zirconium molybdenum carbide (ZrMo2C) (space group I4/mmm, No. 139) by r2SCAN → rms electron velocity at the Fermi level 6.33 10⁵ m/s
hexagonal close-packed lanthanum, -1.5% isotropic strain within the (10-10) plane by PET-MAD-S 1.6 (machine-learned potential) → mean atomic volume 36.0 Å³ per atom; vs measured: unstrained La (Fm-3m): volume = 37.03 Å³/atom (diffraction)
LiF (space group Fm-3m) by PBEsol → mean atomic volume 8.0 Å³ per atom; vs measured: volume = 8.17 Å³/atom (diffraction)
Sn2TeO7 (space group C2221, No. 20), (100)-oriented surface by G0W0@r2SCAN, with the vacuum from r2SCAN → surface G₀W₀ ionisation potential (IP) 11.64 eV, surface electron affinity from one-shot GW 8.87 eV
Pt13Ga5 intermetallic (space group C2/m, No. 12) by PBE → density ρ 17.32 g/cm3, E_compound − E_competing phases 19 meV atom⁻¹, cohesive energy of the solid 5.18 eV atom⁻¹, D(EF) 0.57 per eV per atom
TlGe2SbSe6 (space group P1) by r2SCAN+rVV10 (remark: without LO-TO splitting) → maximum zone-center phonon frequency (no LO-TO splitting) 303 cm^-1
Be2ZnI4Br2 (space group Ibam, No. 72) by r2SCAN+rVV10, averaged at 300 K → average effective mass of holes 1.66 m_e
calcium palladium phosphide (CaPd3P) (space group P4/nmm, No. 129) by r2SCAN → density ρ 7.36 g/cm3, E_compound − E_competing phases -15 meV atom⁻¹, cohesive energy of the solid 4.41 eV atom⁻¹, D(EF) 0.44 per eV per atom
calcium nickel germanide (CaNi2Ge2) (space group I4/mmm, No. 139) by r2SCAN → electrical resistivity of a square nanowire 8 nm wide at 300 K (r2SCAN) 26.6 uOhm cm
thallium copper fluoride (Tl7Cu2F11) (space group Amm2, No. 38) by r2SCAN → formation energy per atom -1.85 eV atom⁻¹
lutetium tantalum carbide (Lu2TaC2) (space group R-3m, No. 166) by r2SCAN+rVV10 → density ρ 11.74 g/cm3, E_compound − E_competing phases 12 meV atom⁻¹, cohesive energy of the solid 7.24 eV atom⁻¹, D(EF) 0.49 per eV per atom
rock-salt hafnium carbide (space group Fm-3m, No. 225), (001)-oriented surface, thickness t = 7.0 Å by PBEsol → work function φ 3.98 eV; vs measured: HfC (Fm-3m): work function = 3.4 eV